According to r²SCAN+U, CdFeS$_{2}$O$_{8}$ [C2/m] has a V/N of 12.4 Å^3/atom.

As measured, Cs2MgH4 (Pnma) has a volume of 23.59 Å³/atom (diffraction). According to r²SCAN-L, cesium magnesium hydride (Cs$_{2}$MgH$_{4}$) [I4/mmm] has a V/N of 19.1 Å^3/atom.

At the DFT (r2SCAN) level, sodium platinum gold oxide (NaPtAuO$_{4}$) [Imma] shows a V/N of 13.6 Å^3/atom.

According to DFT (r2SCAN), Cu$_{3}$GeSe$_{3}$S [Cm] has a V/N of 20.2 Å^3/atom.

At the DFT (r2SCAN) level, the Th-Cd compound ThCd$_{3}$ [P6$_{3}$/mmc] shows a V/N of 24.9 Å^3/atom.

In the lab, C5FeO5 (C2/c) at ambient pressure shows a volume of 16.01 Å³/atom (diffraction). According to r²SCAN+D3(BJ), C$_{5}$FeO$_{5}$ [C2/c] (under 4 GPa pressure) has a V/N of 12.5 Å^3/atom.

According to DFT (r2SCAN), the Nb-Ni-Sn compound NbNiSn [F$\bar{4}$3m] has a V/N of 17.8 Å^3/atom.

According to hybrid DFT (HSE06), AgCd2BO4 [I-42m] has a V/N of 12.5 Å^3/atom.

According to SevenNet-l3i5 (machine-learned potential), ZnGeIn$_{4}$O$_{8}$ [R3m] has a V/N of 13.8 Å^3/atom.

According to HSE12s, Sc2HfIn [P4/mmm] has a V/N of 23.1 Å^3/atom.

According to GAM, ScZrFeGe2 [C2/m] has a V/N of 16.7 Å^3/atom.

Experimentally, Zn (P63/mmc) has a volume of 15.21 Å³/atom (diffraction). At the RPBE level, hcp zinc metal shows a V/N of 16.0 Å^3/atom.

Experiment gives GeSe (Pnma) a volume of 22.57 Å³/atom (diffraction). At the r²SCAN+D4 level, germanium(II) selenide [R$\bar{3}$m] shows a V/N of 27.8 Å^3/atom.

In the lab, CO2 (Pa-3) at ambient pressure shows a volume of 14.82 Å³/atom (150 K, diffraction). According to PET-MAD-S 1.6+D3(BJ) (machine-learned potential), CO2 [P42/mnm] (at 1 GPa) has a V/N of 13.0 Å^3/atom.

According to PET-MAD-S 1.6 (machine-learned potential), the La-Pd-Cu-Al compound La$_{2}$PdCuAl$_{4}$ [Amm2] has a V/N of 20.9 Å^3/atom.

According to DFT (r2SCAN), the Zr-Ir-Zn compound Zr$_{6}$IrZn [R$\bar{3}$] has a V/N of 20.5 Å^3/atom.

When unstrained ScVO4 (I41/amd) is measured, the volume is 11.79 Å³/atom (296 K, diffraction). According to r²SCAN+D3(BJ)-ATM, scandium orthovanadate [P2/c] (uniaxial [010] strain of -2.4%) has a V/N of 10.0 Å^3/atom.

According to DFT (r2SCAN), the Ca-La-Y compound CaLaY [P4/nmm] has a V/N of 38.3 Å^3/atom.

According to r²SCAN+U, Cr$_{2}$Si$_{2}$O$_{7}$ [C2/m] has a V/N of 10.5 Å^3/atom.

At the GAM level, Cd$_{4}$PbTe$_{2}$Se$_{3}$ [Cm] shows a V/N of 36.3 Å^3/atom.

At the r²SCAN+rVV10 level, barium zinc antimonide (Ba$_{3}$Zn$_{2}$Sb$_{4}$) [C2/m] shows a V/N of 33.1 Å^3/atom.

According to DFT (r2SCAN), the Mg-Ir-Pt compound Mg$_{4}$IrPt$_{2}$ [R$\bar{3}$m] has a V/N of 17.1 Å^3/atom.

According to hybrid DFT (HSE06), BaSrIrZn6 [No. 156] has a V/N of 21.8 Å^3/atom.

At the PET-MAD-S 1.6 (machine-learned potential) level, sodium indium fluoride (Na$_{5}$InF$_{8}$) [I$\bar{4}$] shows a V/N of 11.5 Å^3/atom.

At the DFT (r2SCAN) level, MgTi5Ga3 [P63/mcm] shows a V/N of 16.2 Å^3/atom.

At the OFR2 level, scandium indium aluminum nitride (ScInAl$_{2}$N$_{4}$) [P2/m] (+1% (001) biaxial strain) shows a V/N of 10.3 Å^3/atom.

When ZrCl2 (R3m) is measured, the volume is 21.33 Å³/atom (diffraction). According to HSEsol, 3R-zirconium(II) chloride has a V/N of 22.4 Å^3/atom.

According to DFT (PBEsol), the Au-Cu-In compound AuCuIn$_{4}$ [I422] has a V/N of 20.4 Å^3/atom.

As measured, CoAs2 (P21/c) has a volume of 15.42 Å³/atom (diffraction). At the DFT (r2SCAN) level, cobalt diarsenide [Pnnm] shows a V/N of 15.3 Å^3/atom.

According to DFT (r2SCAN), the Hf-Ti-In compound HfTi$_{6}$In$_{5}$ [Immm] has a V/N of 19.4 Å^3/atom.

At the DFT (PBEsol) level, Sn$_{5}$STe$_{4}$ [R$\bar{3}$m] (under 8 GPa pressure) shows a V/N of 26.0 Å^3/atom.

At the DFT (r2SCAN) level, BaPt4Au8 [I4/mmm] shows a V/N of 18.8 Å^3/atom.